Q: What does PBEsol give for tetragonal Zr-Ag compound Zr2Ag in I4/mmm (+1.5% isotropic strain within the (001) plane)?
A: The a is 3.266 Å, the unit-cell edge length c is 11.66 Å, the calculated density is 7.752 g/cm3, the mean nearest-neighbour (NN) spacing is 2.984 Å, the d_min(Ag–first shell) is 2.984 Å and the maximum distance from Ag to its first-shell neighbors is 3.266 Å.
Measurements on unstrained Zr2Ag (MoSi2 type, I4/mmm) find a = 3.246, c = 12.004 Å.

Q: What does r2SCAN give for tetragonal Al4PAs2Sb in P-42m?
A: The a is 5.754 Å and the unit-cell edge length c is 5.749 Å.

Q: What does PBEsol give for tetragonal TiSiC2 in P-4m2 (-2.4% isotropic strain within the (110) plane)?
A: The a is 3.190 Å, the unit-cell edge length c is 4.497 Å, the calculated density is 3.633 g/cm3, the mean nearest-neighbour (NN) spacing is 1.927 Å, the d_min(C–first shell) is 1.900 Å and the maximum distance from C to its first-shell neighbors is 2.005 Å.

Q: What does r2SCAN give for cubic NaPF6 in Fm-3m (remark: doubtful)?
A: The a is 7.712 Å.
In the lab, it shows a = 7.614 Å (single crystal, single-crystal X-ray diffraction).

Q: What does r2SCAN give for rhombohedral In6GaSbAs6 in R3m (P = 0.5 GPa)?
A: The a is 4.312 Å, the unit-cell edge length c is 73.87 Å, the calculated density is 5.570 g/cm3, the mean nearest-neighbour (NN) spacing is 2.612 Å, the d_min(In–first shell) is 2.637 Å and the maximum distance from In to its first-shell neighbors is 2.829 Å.

Q: What does r2SCAN give for B2NP in P-4m2 (+1.5% uniaxial strain along [001])?
A: The a is 2.894 Å, the unit-cell edge length c is 4.198 Å, the calculated density is 3.146 g/cm3, the mean nearest-neighbour (NN) spacing is 1.742 Å, the d_min(P–first shell) is 1.894 Å and the maximum distance from P to its first-shell neighbors is 1.894 Å.

Q: What does PBEsol give for NaTl-type LiZn in Fd-3m?
A: The a is 6.059 Å, the calculated density is 4.319 g/cm3, the mean nearest-neighbour (NN) spacing is 2.624 Å, the d_min(Li–first shell) is 2.624 Å and the maximum distance from Li to its first-shell neighbors is 2.624 Å.
Experiment gives LiZn (Fd-3m) a = 6.22 Å (δ'', cF16).

Q: What does PBEsol give for B2 RuAl in Pm-3m?
A: The a is 2.976 Å, the calculated density is 8.066 g/cm3, the mean nearest-neighbour (NN) spacing is 2.577 Å and the mean Ru–neighbor distance (8 nearest neighbors) is 2.577 Å.
Experimentally, RuAl (Pm-3m) has a = 2.992 Å (quoted from Fleischer et al.) and a density of 7.95 g/cm³ (B2).

Q: What does PBEsol give for a Sn-on-Al substitution (SnAl) in rhombohedral Li-Al compound LiAl in R-3m (+2% (111) epitaxial strain, dopant fraction 1/16)?
A: The a is 4.558 Å, the unit-cell edge length c is 11.01 Å, the average distance from the dopant site to its 8 nearest neighbors is 2.865 Å and the atomic volume change ΔΩ/Ω0 is 0.811 %.

Task: estimate the PBEsol result for body-centered tetragonal In (remark: doubtful: the k-mesh, or the interpolation on it, may be too coarse).
Answer: a 3.441 Å, unit-cell edge length c 4.318 Å, mean nearest-neighbour (NN) spacing 3.253 Å, d_min(In–first shell) 3.253 Å and maximum distance from In to its first-shell neighbors 3.441 Å
Experimentally, In (I4/mmm) has a = 3.25, c = 4.95 Å (tetragonal).

Q: What does PBEsol give for tetragonal LiBSiO4 in I-4?
A: The a is 4.407 Å, the unit-cell edge length c is 6.837 Å, the calculated density is 2.747 g/cm3, the mean nearest-neighbour (NN) spacing is 1.575 Å, the d_min(Li–first shell) is 2.016 Å and the maximum distance from Li to its first-shell neighbors is 2.016 Å.
Experimentally, LiBSiO4 (I-4) has a = 4.399, c = 6.837 Å.

Task: estimate the PBEsol result for antifluorite Rb2Se (P = 2 GPa).
Answer: a 7.680 Å, calculated density 3.664 g/cm3, mean nearest-neighbour (NN) spacing 3.326 Å, d_min(Rb–first shell) 3.326 Å, maximum distance from Rb to its first-shell neighbors 3.326 Å and ΔV/V -9.777 %
Measurements on Rb2Se (cubic, Fm-3m) at ambient pressure find a = 8.01 Å and a density of 3.22 g/cm³ (298 K).

Task: estimate the PBEsol result for D022 VAl3 in I4/mmm.
Answer: a 3.739 Å, unit-cell edge length c 8.249 Å, calculated density 3.797 g/cm3 and mean nearest-neighbour (NN) spacing 2.644 Å
When it is measured, a = 3.78, c = 8.33 Å (D0_22).

Q: What does PBEsol give for anti-CdCl2-type Cs2O (P = 4.5 GPa)?
A: The a is 3.900 Å, the unit-cell edge length c is 18.32 Å, the calculated density is 5.820 g/cm3, the mean nearest-neighbour (NN) spacing is 2.723 Å, the d_min(Cs–first shell) is 2.723 Å and the maximum distance from Cs to its first-shell neighbors is 2.723 Å.
Experimentally, Cs2O (R-3m) at ambient pressure has a = 4.256, c = 18.99 Å (X-ray powder diffraction). Experimentally, Cs2O (hexagonal, R-3m) at ambient pressure has a density of 4.65 g/cm³ (298 K).

Q: What does PBEsol give for Pb2STe in R-3m?
A: The a is 4.362 Å, the unit-cell edge length c is 21.34 Å, the calculated density is 8.133 g/cm3 and the mean nearest-neighbour (NN) spacing is 3.033 Å.

Task: estimate the PBE result for a Mo-on-Sn substitution (MoSn) in tetragonal hafnium tin sulfide HfSnS4 in I-4 (substituted fraction x = 1/5).
Answer: a 6.033 Å, unit-cell edge length c 10.29 Å, average distance from the dopant site to its 4 nearest neighbors 2.290 Å and atomic volume change ΔΩ/Ω0 -0.780 %